Laboratory data

AgC6O4N3H6 (P21/c, Z = 4, 298 K, diffraction) by measurement -> unit cell volume 817.7 Å³
SrAl2Ge2 (trigonal CaAl2Si2-type, P-3m1, Z = 1, single crystal, 200 K, single-crystal X-ray diffraction) by measurement -> unit cell volume 114.6 Å³
NaYbB4H16 (Cmcm, Z = 4, 293 K, diffraction) by measurement -> unit cell volume 921.4 Å³
Y6FeSb2 (P-62m, Z = 1, diffraction) by measurement -> unit cell volume 241.7 Å³